DFT results

RbCoFe3O7 (rubidium cobalt iron oxide) [P3]
functional: r2SCAN+U
ρ: 4.44 g/cc
E_hull (compound itself excluded from the hull): 32 meV per atom

UZr2C3 [Immm]
functional: DFT (PBEsol)
phonon contribution to the resistivity at T = 300 K along the best-conducting axis: 9.76 μΩ·cm
electrical resistivity anisotropy ratio (max/min): 1.97
ρ_ph(77 K) from Ziman's resistivity formula: 0.85 μΩ·cm
phonon-limited TCR at 300 K: 0.469 % per K
Drude relaxation time at 300 K: 23.0 fs
plasma frequency (PBEsol): 3.98 eV

SrIn [Pm-3m]
functional: DFT (PBEsol)
cell volume per atom: 32 Å^3/atom

MgCd3Te4 [P-43m]
functional: PET-OMAD-S (machine-learned potential)
compression modulus: 38 GPa

Sn2GeBr6 [R-3m]
functional: r2SCAN, of the electrons alone
refractive index anisotropy (Δn): 0.386
refractive index n: 2.287

AgTcO(PO4) [Pna21]
functional: DFT (r2SCAN)
ρ: 5.24 g/cc
E_hull (compound itself excluded from the hull): 51 meV per atom
cohesive energy (E_coh): 5.01 eV atom⁻¹

Zr6PdBi2 intermetallic [P-62m]
functional: DFT (r2SCAN)
ρ: 8.69 g/cc
E_hull (compound itself excluded from the hull): -30 meV per atom
cohesive energy (E_coh): 5.23 eV atom⁻¹
N(E_F): 0.65 per eV per atom

Sr2MgB2O6 [C2/m], (100) face, t_film = 7.9 Å
functional: PET-MAD-S 1.6 (machine-learned potential)
γ_surf: 1.0 J m-2

NbPd2 intermetallic [Immm]
functional: PET-OMAD-S (machine-learned potential)
compression modulus: 203 GPa

CaLa2PtGe2 (calcium lanthanum platinum germanide) [P21/m]
functional: DFT (r2SCAN)
ρ: 6.90 g/cc
E_hull (compound itself excluded from the hull): 50 meV per atom
cohesive energy (E_coh): 4.89 eV atom⁻¹
N(E_F): 0.33 per eV per atom

NiMoO4 (nickel molybdate) [I41md]
functional: r2SCAN+U
maximum local magnetic moment: 1.67 Bohr magnetons
μ_0M: 0.36 T
E(lowest non-FM order) − E(FM): 1.3 meV per magnetic atom
measured: NiMoO4 (C2/m): ordered moment = 1.45 μB (for Ni, 1.5 K, neutron powder diffraction)

LiGaSe2 (LGSe) [P3121]
functional: rev-vdW-DF2
cell volume per atom: 23 Å^3/atom
measured: LiGaSe2 (Pna21): volume = 22.98 Å³/atom (diffraction)

InAlP2 [P-4m2], +1.6% uniaxial strain along [110]
functional: DFT (PBE)
E_strain: 1.259 meV per atom
uniaxial stress (tension positive): 1.160 GPa

UScC2 (uranium scandium carbide) [R-3m]
functional: DFT (r2SCAN)
ρ: 8.81 g/cc
cohesive energy (E_coh): 6.66 eV atom⁻¹
N(E_F): 0.359 per eV per atom

ordered Ge0.5SiSn0.5C [Cm], (010) face, t_film = 5.1 Å
functional: DFT (r2SCAN)
mean distance to the closest neighbouring atom: 1.977 angstrom
slab thickness d between the centres of the outermost atoms: 4.562 angstrom
minimum interatomic distance: 1.771 angstrom

VMnBC [Cmcm]
functional: DFT (r2SCAN)
cell volume per atom: 9 Å^3/atom

SiCH2Cl2 [Cc]
functional: r2SCAN+rVV10
enthalpy of formation: -0.8 eV atom⁻¹

CdBrCl [R3m]
functional: DFT (PBE)
ρ: 3.93 g/cc
E_hull (compound itself excluded from the hull): 5 meV per atom
cohesive energy (E_coh): 2.19 eV atom⁻¹

TaWMo2 intermetallic [Fm-3m]
functional: DFT (r2SCAN)
lowest zone-centre optic mode frequency (negative when imaginary): 165.6 cm⁻¹
e-ph coupling constant: 0.241
electron mean free path λ (300 K): 18.54 nm

GaBBi2 [P3m1]
functional: DFT (PBE)
electronic density of states near the Fermi level (within about 0.2 eV): 0.235 states/eV per atom
mean Fermi velocity ⟨v_F⟩: 4.173 10⁵ m/s

K2CaNb4O8 [P21/m], temperature: 300
functional: Boltzmann equation in PET-MAD, on a structure that the potential relaxed and DFT didn't
κ_C/(κ_P + κ_C) at 300 K (phonon BTE, ML potential): 3 %
MLIP-BTE ratio of four-phonon to total scattering for heat-conducting modes at T = 300 K: 6 %
phonon mean free path at 50% cumulative lattice thermal conductivity at 300 K (BTE, machine-learning potential): 41.0 nm

L12 Ni3Ge [Pm-3m]
functional: DFT (PBEsol)
remark: without LO-TO splitting
highest phonon wavenumber at q = 0 (without LO–TO splitting): 299 cm⁻¹

LiCu3TiS4 (lithium copper titanium sulfide) [P-43m]
functional: DFT (r2SCAN)
net magnetization: 0.0 μB per atom

Ti2HfCN2 [P3m1]
functional: PET-OMat-S (machine-learned potential)
compression modulus: 252 GPa

MgCNi3 [Pm-3m], -3.6% biaxial strain in the (001) plane, other dimensions held
functional: DFT (PBEsol)
mean distance to the closest neighbouring atom: 1.982 angstrom
shortest center-to-vertex distance in the Mg coordination polyhedron: 2.571 angstrom
maximum first-shell bond length around magnesium: 2.620 angstrom

TiNi2B (titanium nickel boride) [Fm-3m]
functional: DFT (PBEsol)
computed E_g: 0.0 eV

B2 W0.5Mo0.5 [Pm-3m]
functional: optB86b-vdW
remark: doubtful
mean Fermi velocity ⟨v_F⟩: 5.876 10⁵ m/s

PbCuO2 (lead copper oxide) [Imma]
functional: r2SCAN+rVV10
cell volume per atom: 14 Å^3/atom

Pt4CuBi4 intermetallic [P-6m2]
functional: r2SCAN+rVV10
hyperbolic bandwidth: 0.00 eV
CIELAB chroma: 7
perceptual lightness L*: 83
CIELAB a*: 1
b* (yellowness/blueness): 7
lowest principal plasma energy: 4.88 eV

Sc2HfZr4Ir3 [P4/mbm]
functional: DFT (r2SCAN)
enthalpy of formation: -0.7 eV atom⁻¹

Tl2PdSe2 (thallium palladium selenide) [Cmcm]
functional: r2SCAN+rVV10
net magnetization: 0.0 μB per atom

TiLi2Al intermetallic [Fm-3m]
functional: optB88-vdW
lowest zone-centre optic mode frequency (negative when imaginary): 228.0 cm⁻¹